Computed values

Cu2HgSiTe4 (No. 5) was studied in PBE0, where its calculated band gap equals 1.7 eV. Within PET-MAD-S 1.6 (machine-learned potential), Sr2PBr (R-3m) is found to have a volume of 32 Å³/atom. Within r²SCAN+SOC, D03 Cu3Al is found to have a density of states within about 0.2 eV of the Fermi level of 0.255 states/eV per atom and a mean Fermi velocity of 12.21 10⁵ m/s. the B2NP(11-20) surface (No. 160) (thickness t = 8.6 Å) was studied in HSE06@PBE, where its calculated smallest direct gap equals 1.986 eV. Within r2SCAN, NiAs-type BeSe is found to have a calculated least direct gap of 3.00 eV. In the lab, BeSe (zincblende, F-43m) shows a smallest direct gap of 5.5 eV (direct gap at zone centre). Within PBEsol, LaYS2 (P4/mmm) is found to have a density of states within about 0.4 eV of the Fermi level of 0.490 states/eV per atom, a shear modulus (Hill average) of 44.26 GPa, a Young's modulus (Hill average) of 115.0 GPa, a highest zone-centre vibration of the computed cell of 305.1 cm⁻¹, an energy of mixing from LaS and YS in the Fm-3m structure of 47.39 meV/atom and a Poisson's ratio (Hill average) of 0.299. NaNbO2F2 (Pc) (no spin) was studied in r²SCAN+rVV10, where its density equals 3.96 g/cm³ and its cohesive energy equals 5.64 eV/atom. (NH4)3Si4H8Cl3 (No. 3) was studied in G0W0 with the Bethe-Salpeter equation (from r²SCAN), where its calculated optical gap by G0W0 and the Bethe-Salpeter equation equals 4.13 eV, its energy of the lowest direct exciton by G0W0 and the Bethe-Salpeter equation equals 4.13 eV and its calculated binding energy of the exciton that the optical gap counts equals 0.88 eV. NbRuNiSi2 (No. 119) was studied in LAK, where its density of states within about 0.2 eV of the Fermi level equals 0.491 states/eV per atom. TiCo3 (No. 225) was studied in r2SCAN, where its density equals 7.72 g/cm³, its energy above competing phases equals 55 meV/atom, its cohesive energy equals 4.87 eV/atom and its states at Fermi level equals 1.16 per eV per atom. Lu3As2Te (No. 194) was studied in r2SCAN, where its phonon-limited resistivity at 300 K equals 21 μΩ cm. Within PET-OMAD-S (machine-learned potential), YTlS2 (R-3m) is found to have a volume of 25 Å³/atom. Within PBEsol, Pt3BiP (No. 99) is found to have a volume of 18 Å³/atom. Within r²SCAN+rVV10, CuGaBr4 (No. 112) is found to have a volume of 28 Å³/atom. Within PBEsol, CaMoO4 (I41/amd) is found to have a bulk modulus of 78 GPa. When CaMoO4 (I41/a) is measured, the bulk modulus is 82 GPa (high-pressure X-ray diffraction). Sc2RuSi2 (C2/m) was studied in r²SCAN+rVV10, where its volume equals 17 Å³/atom. Within r²SCAN+rVV10, BeAl2Te4 (No. 82) is found to have a lowest optical vibration at Γ of 75 cm⁻¹ and a highest vibration at Γ, with the longitudinal shift of 465 cm⁻¹. MgMn2H (No. 119) was studied in r2SCAN, where its density equals 4.23 g/cm³, its energy above competing phases equals 137 meV/atom, its cohesive energy equals 2.60 eV/atom and its states at Fermi level equals 0.35 per eV per atom. Within r2SCAN, ScAlCO (No. 186) is found to have a net moment of 0.0 μB/atom. AuSnAs (No. 5) was studied in r2SCAN, where its density equals 8.59 g/cm³, its energy above competing phases equals -11 meV/atom and its cohesive energy equals 3.28 eV/atom. Within PBE, LiLuRh (No. 62) is found to have a density of 8.63 g/cm³, an energy above competing phases of 87 meV/atom, a cohesive energy of 4.37 eV/atom and a states at Fermi level of 0.31 per eV per atom. Within PBE, Na3HF2 (No. 12) (uniaxial strain ε = -0.8% along [100]) (remark: doubtful) is found to have a hole mass (harmonic mean over directions) of 3.069 m_e. Within r2SCAN, Lu2O3 (No. 167) (temperature: 300) is found to have a lattice thermal conductivity in its best direction at 300 K by the Boltzmann equation in r2SCAN of 15.38 W/(m K), a lattice thermal conductivity in its worst direction at 300 K by the Boltzmann equation in r2SCAN of 14.67 W/(m K), a ratio of the best direction's lattice thermal conductivity to the worst's at 300 K by the Boltzmann equation in r2SCAN of 1.05, a mean lattice thermal conductivity with one isotope of each element at 300 K by the Boltzmann equation in r2SCAN of 15.14 W/(m K), a mean width of the phonons, as a share of their frequency, in r2SCAN at 300 K of 1.7 % and a share of the lattice thermal conductivity that is tunnelling between modes at 300 K by the Boltzmann equation in r2SCAN of 2 %. CsCl-type CsBr was studied in LDA, where its calculated band gap equals 4.5 eV. As measured, it has a band gap of 7.3 eV.